With r2SCAN, we obtain for La3 Mn1 Ni8 (R3m) an energy above hull (E_hull) of 46 meV per atom, an E_coh of 4.59 eV per atom, an electronic DOS g(EF) of 0.54 per eV per atom, a Sommerfeld constant without mass enhancement of 15.4 mJ/(mol K²) and a volumetric mass density of 8.51 g/cc.
With r2SCAN, we obtain for Mg1 N6 Nb3 Sc2 (C2/m) an energy above hull (E_hull) of 110 meV per atom, an E_coh of 6.39 eV per atom, an electronic DOS g(EF) of 0.26 per eV per atom, a Sommerfeld constant without mass enhancement of 7.3 mJ/(mol K²) and a volumetric mass density of 6.14 g/cc.
Calculations on C6O3N6 (P63/m) with r²SCAN+rVV10 yield an isochoric heat capacity CV at T = 50 K of 48 J/(mol K), an isochoric heat capacity CV at T = 100 K of 98 J/(mol K), an isochoric heat capacity CV at T = 200 K of 164 J/(mol K), an isochoric heat capacity CV at T = 298 K of 207 J/(mol K), an isochoric heat capacity CV at T = 600 K of 284 J/(mol K) and an isochoric heat capacity CV at T = 1000 K of 330 J/(mol K).
Calculations on P1 Rh6 Sc2 (Fm-3m) with r2SCAN yield an energy above hull (E_hull) of 0.0 meV per atom, an E_coh of 5.76 eV per atom, an electronic DOS g(EF) of 0.79 per eV per atom, a Sommerfeld constant without mass enhancement of 16.83 mJ/(mol K²) and a volumetric mass density of 8.96 g/cc.
With PBEsol, we obtain for Cr3Si-type Nb3Sb an average linear thermal expansion coefficient at 300 K of 6.892 ×10⁻⁶ K⁻¹, a Grüneisen parameter at 300 K of 1.764, a heat capacity at 300 K under constant pressure of 96.52 J/(mol K) and a standard entropy at 298.15 K of 126.44 J/(mol K). Experiment gives Nb0.75Sb0.25 (alloy, Pm-3n) a heat capacity of 24.45 J/(mol K) (300 K, heat-pulse calorimetry).
With r2SCAN, we obtain for Ir3 Si1 Y3 (C2/m) an energy above hull (E_hull) of 50 meV per atom, an E_coh of 6.44 eV per atom, an electronic DOS g(EF) of 0.44 per eV per atom, a Sommerfeld constant without mass enhancement of 7.28 mJ/(mol K²), a volumetric mass density of 10.17 g/cc and a formation energy per atom including spin-orbit coupling of -0.935 eV per atom.
Calculations on Nb2 Re1 S8 W1 (Pmm2) (on the lattice of Nb2WReSe8) with PBEsol+DMFT yield an electronic specific-heat coefficient γ of 21.77 mJ/(mol K²).
With PBEsol+DMFT, we obtain for Al1 C2 Cr2 Ti1 (P63/mmc) (+3.38% shear strain between [11-20] and [0001]) an electronic specific-heat coefficient γ of 18.246 mJ/(mol K²).
With PET-OMAD, anharmonic (SCPH), at 300 K, on a structure that the potential relaxed and DFT didn't, we obtain for Al2 Ga1 Mo1 Nb4 (I4/mcm) (temperature: 300) an equilibrium volume at 300 K (SCPH, MLIP) of 16.47 A^3/atom and a vibrational entropy at 300 K from SCPH with a machine-learning potential of 233.6 J/(mol K).
With PBEsol+DMFT, we obtain for MgFe2 (P63/mmc) an electronic specific-heat coefficient γ of 66.75 mJ/(mol K²).
Calculations on Ge1 Sc2 Se1 (R-3m) with r2SCAN yield a S_vib(50 K) of 7.6 J/(mol K), a S_vib(100 K) of 35.6 J/(mol K), a S_vib(200 K) of 87.6 J/(mol K), a S_vib(298 K) of 124.0 J/(mol K), a S_vib(600 K) of 191.2 J/(mol K) and a S_vib(1000 K) of 241.6 J/(mol K).
With PBEsol+DMFT, we obtain for Fe6 Ge2 P1 (P-62m) an electronic specific-heat coefficient γ of 308.43 mJ/(mol K²).
With r2SCAN, we obtain for the Au2Al-based alloy with site fractions of 5/16 Pd on the Au sublattice and 1/8 Sn on the Al sublattice a ΔV/V on formation from the elements of -4.86 %, an enthalpy of formation of -0.4515 eV/atom and an E_hull (compound itself excluded from the hull) of 0.0421 eV/atom.
Calculations on Ti2Ta3 (C2/m) with PBEsol+DMFT yield an electronic specific-heat coefficient γ of 21.225 mJ/(mol K²).
Calculations on Ir2 O12 Y5 (C2/m) with r2SCAN yield an isochoric heat capacity CV at T = 50 K of 51 J/(mol K), an isochoric heat capacity CV at T = 100 K of 150 J/(mol K), an isochoric heat capacity CV at T = 200 K of 300 J/(mol K), an isochoric heat capacity CV at T = 298 K of 374 J/(mol K), an isochoric heat capacity CV at T = 600 K of 445 J/(mol K) and an isochoric heat capacity CV at T = 1000 K of 464 J/(mol K).
Calculations on Co2 Fe1 (P2/m) with r2SCAN yield an energy above hull (E_hull) of 58 meV per atom, an E_coh of 4.80 eV per atom, an electronic DOS g(EF) of 0.71 per eV per atom, a Sommerfeld constant without mass enhancement of 5.01 mJ/(mol K²) and a volumetric mass density of 8.56 g/cc.